## CrI2 in C2/m
r2SCAN+SOC results
orbital magnetic moment of chromium with spins along [1 0 −1]: 0.029 μ_B

## scheelite-type KTcO4 in I41/a
PET-OMAD-S (machine-learned potential) results
bulk modulus K: 22 GPa

## K2ZnSiO4 in Pca21
HSE06 results
calculated minimum direct energy gap: 5.51 eV
calculated band gap with SOC: 5.47 eV

## t-HfO2 (100) on a cubic iron monosilicide (110) substrate
r2SCAN+rVV10 with HSE06 band edges results
VBM of HfO2 relative to FeSi: -3.37 eV
CBM of HfO2 relative to FeSi: 1.48 eV

## LuVPO in Pmma
r2SCAN results
mean atomic volume: 16.9 Å³ per atom

## InGaZnO4 in P2/m, pair made of substitutional Sn on the In site and the In vacancy, compositionally ordered alloy
r2SCAN results
binding energy (energy cost of separating the pair) for (Sn_In-V_In)^-1 formed from Sn_In^+1 + V_In^-2: 0.96 eV
binding energy (energy cost of separating the pair) for (Sn_In-V_In)^-2 formed from Sn_In^+1 + V_In^-3: 1.22 eV

## Zn4Ta2O9 in Pbcn
r2SCAN results
formation enthalpy: -2.30 eV/atom

## BaGeSi3O9 in P-6c2, mobile electrons
HSE06+SOC results
maximum power factor per unit relaxation time (PF/τ) at 300 K: 3.1 ×10¹⁰ W/(m K² s)
maximum power factor per unit relaxation time (PF/τ) at 600 K: 8.2 ×10¹⁰ W/(m K² s)
maximum power factor per unit relaxation time (PF/τ) at 900 K: 15 ×10¹⁰ W/(m K² s)

## Ca4Sn3S5 in I4/mmm
r2SCAN+rVV10 results
Ep,mid/Ep,max of the three principal plasma energies: 1
solar absorption efficiency of a flat surface: 58 %
luminous transmittance in daylight (200 nm film): 0.00 %
Q_LSP (−ε′/ε″) at 555 nm: 0.00
reflectance (555 nm): 36 %
polarization-dependent reflectance difference (555 nm): 12 points

## NaSr2OsO6 in P-1
r2SCAN results
magnetization M: 0.10 Bohr magnetons per atom

## tetragonal WSi2 in I4/mmm
r2SCAN results
EPC constant λ: 0.08
proportion of the total e-ph coupling strength λ carried by the three lowest-lying branches: 52 %
superconducting Tc: 0.00 K
superconducting Tc from anisotropic theory: 0.00 K
γ (with electron-phonon mass enhancement): 0.49 mJ/(K² mol of formula units)
N_↑(EF) + N_↓(EF): 0.06 per eV per atom

## ZnSiO3 ilmenite, mobile electrons
r2SCAN+SOC results
thermoelectric power (TEP) at 600 K with doping of 1e+18 per cubic centimetre: -454 μV K⁻¹
thermoelectric power (TEP) at 600 K with doping of 1e+19 per cubic centimetre: -261 μV K⁻¹
thermoelectric power (TEP) at 600 K with doping of 1e+20 per cubic centimetre: -98 μV K⁻¹

## hexagonal La2O3 in P-3m1, biaxial ε∥ = +2%, (11-20) plane
PBEsol results
static relative permittivity: 29.0
experimental value: unstrained La2O3 (P-3m1): static permittivity = 30 (approximate)

## Li3PmBi2S6 in C2/m
r2SCAN results
remark: 4f levels left out
E_hull: 0.0 meV per atom
density: 4.95 g/cm3
formation energy with SOC: -1.204 eV/atom

## Li2Ti3O7 in P21/m, at 300 kelvin
r2SCAN results
median vg (heat carriers, highest-κ direction): 3.2 km s⁻¹
median lifetime of heat-carrying phonons along the direction of highest thermal conductivity: 3.7 ps

## Nb6Al7 in R-3m, substitutional Hg on the Al site (6-fold site), 1-in-28 replacement
r2SCAN results
substitutional energy: 0.61 eV

## MnCo2ZnN in P4/mmm
r2SCAN results
bare plasma frequency ωpl: 3.83 eV
rms Fermi velocity ⟨v_F²⟩^(1/2): 3.42 ×10⁵ m/s
ρ·λ: 12.7 ×10⁻¹⁶ Ω m²
ħω_p,min: 3.15 eV
max. plasma freq.: 4.91 eV
best-axis ρλ: 7.38 ×10⁻¹⁶ Ω m²

## ordered Sr3In0.5Al0.5 (100) surface in I4/mmm, 14.3 Å slab
rMS-RPBEl results
vacuum work function: 2.57 eV

## P63/mmc WSe2(0001) on R-3m B6P(0001)
r2SCAN+rVV10 results
work of separation: 0.592 J/m^2
smallest cross-interface atomic separation: 2.28 angstrom
interface dipole barrier: -0.260 eV

## BaSn(SO4)2 in P-3
r2SCAN results
ratio of bulk to shear moduli (K/G): 1.41
longitudinal sound velocity vL: 3.64 km s⁻¹
transverse acoustic velocity: 2.20 km s⁻¹
Debye velocity: 2.43 km s⁻¹
Debye temperature θD: 288 K
κ_min: 0.71 W/(m·K)

## Rh2VAl in I4/mmm
r2SCAN results
unscreened plasma energy of the conduction electrons: 4.40 eV
lowest principal unscreened plasma frequency: 2.59 eV
lowest volume plasmon energy Ep: 17.61 eV
solar-weighted absorptance of an optically thick sample: 42 %
visible transmittance T_vis at a film thickness of 10 nm: 15 %
width of the hyperbolic region: 0.00 eV

## Rb3K3Bi2 in P3m1
r2SCAN+rVV10 results
Bi 6p orbital occupancy per atom: 4.7
occupied Bi 6p band centre relative to the VBM: -0.37 eV

## CaTaIr in P4/nmm
r2SCAN results
single-crystal elastic constant C11: 182 GPa
single-crystal elastic constant C12: 81.2 GPa
single-crystal elastic constant C13: 58.2 GPa
single-crystal elastic constant C33: 92.5 GPa
single-crystal elastic constant C44: 31.3 GPa
single-crystal elastic constant C66: 47.3 GPa

## Co2AuS4 in Fd-3m
r2SCAN results
unscreened plasma energy of the conduction electrons: 2.78 eV
lowest volume plasmon energy Ep: 0.85 eV
above-plasmon transparency window width: 0.00 eV
solar-weighted absorptance of an optically thick sample: 55 %
visible transmittance T_vis at a film thickness of 10 nm: 27 %
average imaginary part of the interband relative permittivity (800–2500 nm): 11

## Cr2VTe4 in C2/m
r2SCAN+DMFT at 600 K with a fixed double counting results
smaller of the magnetic-ion shares of the valence and conduction band edge states in DMFT, taken as 0 when no gap exists or a wide band sets it: 0.00 %

## a-(Al2O3)0.81(Ta2O5)0.14(Nb2O5)0.05
r2SCAN with HSE06's shift results
remark: a learned potential made the glass
calculated optical band gap (Tauc): 4.808 eV
n (λ = 633 nm): 1.808

## KLiYF5 in P21/c, mobile electrons
r2SCAN+SOC results
thermoelectric power (TEP) at 600 K with doping of 1e+18 per cubic centimetre: -530 μV K⁻¹
thermoelectric power (TEP) at 600 K with doping of 1e+19 per cubic centimetre: -333 μV K⁻¹
thermoelectric power (TEP) at 600 K with doping of 1e+20 per cubic centimetre: -153 μV K⁻¹

## Sm2Ni2In in Cmmm
r2SCAN results
mean Bader charge on samarium atoms: 1.37 e
mean Bader charge on nickel atoms: -0.95 e
mean Bader charge on indium atoms: -0.84 e

## amorphous Si50Sr40Ca10 oxynitride with 35% N
r2SCAN with HSE06's shift results
remark: a learned potential made the glass
calculated optical band gap (Tauc): 4.632 eV
n (λ = 633 nm): 1.811

## CsSi(P2O7)F in P21, substitutional As on the Si site
r2SCAN with HSE06 band edges results
remark: further charges may be stable
(-1/0) CTL above the VBM: 3.46 eV
(-1/0) CTL below the CBM: 3.81 eV

## TaIr on a gallium arsenide (110) substrate
r2SCAN results
interface energy E_int: 1.35 J/m^2

## WC-type ZrTe, under uniaxial strain of -0.75% in the [11-20] direction
HSE06 results
mean atomic volume: 23.7 Å³ per atom
experimental value: unstrained ZrTe (P-6m2): volume = 23.68 Å³/atom (diffraction)